Computed values

* orthorhombic Ta3Zr2La2NaS10 [Amm2]: r2SCAN computed band gap 0.00 eV
* monoclinic VCaF4 [C2/c], at 300 K: r2SCAN+U frequency below which heat is carried (50%) 71 cm-1, frequency below which heat is carried (90%) 260 cm-1
* tetragonal Nb2TaO6 [P42/mnm]: PBEsol net moment 0.00 μB per atom
* monoclinic FeMnOTe [P21/m]: r2SCAN field gradient Vzz (Mn) -7.53 ×10²¹ V/m², field gradient's asymmetry (Mn) 0.61, quadrupole coupling size (Mn) 60.1 MHz, highest NQR line (Mn) 17.0 MHz, field gradient Vzz (Fe) 2.66 ×10²¹ V/m², field gradient's asymmetry (Fe) 0.27
* MgMnB24C4 [Imm2]: r2SCAN net moment 0.00 μB per atom
* ScV6Sn4 [R-3m]: r2SCAN computed band gap with spin-orbit coupling 0.00 eV
* rhombohedral Sn4Ni2Mg [R-3m]: r2SCAN interband ε2 (0.5 eV) 77, interband ε2 (0.75 eV) 41, interband ε2 (1 eV) 26, interband ε2 (1.25 eV) 24, interband ε2 (1.5 eV) 20, interband ε2 (2 eV) 25
* scheelite-type calcium molybdenum oxide, on the r2SCAN structure: G0W0 from PBE computed band gap 5.60 eV [experiment: band gap = 3.79 eV (tetragonal scheelite, powder, UV-vis diffuse reflectance)]
* rhombohedral Ir3Ru (10-10) surface [R-3m], 7.8 Å film: r2SCAN mean distance to the nearest neighbour 2.627 Å, distance between the film's outermost nuclei 6.799 Å, shortest distance between two atoms 2.541 Å
* anti-Ruddlesden-Popper Ca4Sb2O: r2SCAN and r2SCAN+rVV10 static permittivity 21.9
* PbF2(111)/Y3TaO7(110) interface: r2SCAN+rVV10 with HSE06 band edges valence offset (film less substrate) -0.338 eV, conduction offset (film less substrate) 0.0249 eV
* hexagonal Zn3Co [P63/mmc]: r2SCAN net moment 0.00 μB per atom
* monoclinic NiPbSi2O6 [C2/c]: r2SCAN+U net moment 0.00 μB per atom
* trigonal Nb3TeI7 [P3m1], ultrathin sheet, 2 layers: LDA (remark: doubtful) surface electron affinity 4.37 eV
* monoclinic InCs3S3 [C2/m], at 300 K: r2SCAN+rVV10 frequency below which heat is carried in 100 nm grains (50%) 22 cm-1, frequency below which heat is carried in 100 nm grains (90%) 82 cm-1
* rhombohedral RhDySr3O6 [R-3c]: r2SCAN shifted to the HSE06 gap refractive index at long wavelengths 2.03, electronic permittivity 4.14, refractive index at 589 nm 2.08, birefringence at long wavelengths 0.114, birefringence at 589 nm 0.126, Abbe number 30